Simulation summary

chalcopyrite CuGaSe2 in No. 122 / DD-r2SCANH with spin-orbit coupling / calculated Eg: 1.2 eV; vs measured: band gap = 1.68 eV (chalcopyrite)
AcTaO4 in No. 36, temperature: 300 / Boltzmann equation in PET-MAD, on a structure that the potential relaxed and DFT didn't / average lattice thermal conductivity at 300 K from the Boltzmann transport equation with a machine-learned potential: 2.39 W/m·K / phonon thermal conductivity in the direction of highest conductivity at 300 K from Boltzmann transport calculations with an ML potential: 3.84 W/m·K / lattice contribution to the thermal conductivity at 300 K, minimized over direction (Boltzmann equation, ML interatomic potential): 1.27 W/m·K / MLIP-based Boltzmann-transport lattice thermal conductivity anisotropy (highest/lowest direction) at 300 K: 3.03 / MLIP-BTE average κ_lat at 300 K with no isotope scattering: 2.39 W/m·K / average phonon linewidth as a percentage of frequency at 300 K from a BTE calculation with a machine learning potential (MLP): 4.4 %
SnSi2O6 in No. 5, -1% uniaxial strain along [100] / PBE / calculated Eg: 3.6 eV
hcp Ag in P63/mmc, +2% uniaxial strain along [1-100] / EAM (force field) (remark: without LO-TO splitting) / top zone-centre optical mode: 172 cm^-1
Zr3Rh2IrBi3 in No. 9 / HSE06 / calculated smallest valence-to-conduction band separation at the same k-point: 1.50 eV
SnNBr in No. 59 / r2SCAN+rVV10 with independent particles and r2SCAN+rVV10's gap / ε∞ (IPA): 5.63 / polarization anisotropy of the absorption onset: 0.89 eV
loellingite FeAs2 / PET-OMAD-S (machine-learned potential) / atomic volume: 15 Å³ per atom; vs measured: volume = 15.23 Å³/atom (diffraction)
Fe5CoP2 in No. 5 / PBE / density ρ: 7.46 g/cc / energy relative to competing phases: 28 meV atom⁻¹ / E_coh per atom: 4.93 eV atom⁻¹ / electronic density of states at the Fermi level N(EF): 0.84 per eV per atom